At the DFT-r2SCAN level, K2Ti2O5 (C2/m, monoclinic) shows an ε∞ of 3.37.
At the DFT-PBE level, fcc Ir shows a density of states N(E) averaged over approximately EF ± 0.2 eV of 0.947 states/eV per atom, an average vF of 7.700 10⁵ m/s, an intraband plasma frequency ωp (isotropic average) of 10.47 eV and a direction-averaged resistivity scaling figure of merit (ρ0λ) of 3.744 10⁻¹⁶ Ω m². As measured, Ir (Fm-3m) has a product of resistivity and mean free path of 3.8 10⁻¹⁶ Ω m² (film, 295 K, by Fuchs' model, Fuchs-Sondheimer fit of resistivity against thickness).
At the r2SCAN+rVV10, for the best-conducting or the mean polarisation level, LiRaPo3 (Cmcm, orthorhombic) shows a lowest plasmon energy for the most conductive or the average polarisation of 2.66 eV.
According to AM05, TiSiO4 (P2) (remark: doubtful) has a direction-averaged hole mass mh (harmonic mean) of 2.165 m₀.
According to DFT-PBE, Cd2SSe (P3m1, trigonal) (remark: doubtful) has a static εr of 11.3.
At the r2SCAN+rVV10 level, the NaCl-type HgPo(1 1 1) surface (remark: perhaps lowered by a distortion) shows a surface formation energy of 0.44 J/m2.
At the PBEsol+DMFT at 600 K with a fixed double counting level, Sc3Co4Ge4 (Immm, orthorhombic) (double counting: fixed, kelvin: 600) shows a relative DMFT spectral weight of the magnetic ions at the poorer gap edge (taken as 0 for no gap or a gap set by a wide band) of 0.0 %.
According to r2SCAN+rVV10, Bi2Se3 (R-3c, rhombohedral) has a calculated density of 7.03 g/cc, a decomposition energy (negative if stable) of 76 meV/atom and a cohesive energy of the solid of 3.00 eV atom⁻¹. Experimentally, Bi2Se3 (R-3m) has a cohesive energy of 2.62 eV per atom (heats of formation). Experimentally, Bi2Se3 (tetradymite, R-3m) has a density of 7.51 g/cm³.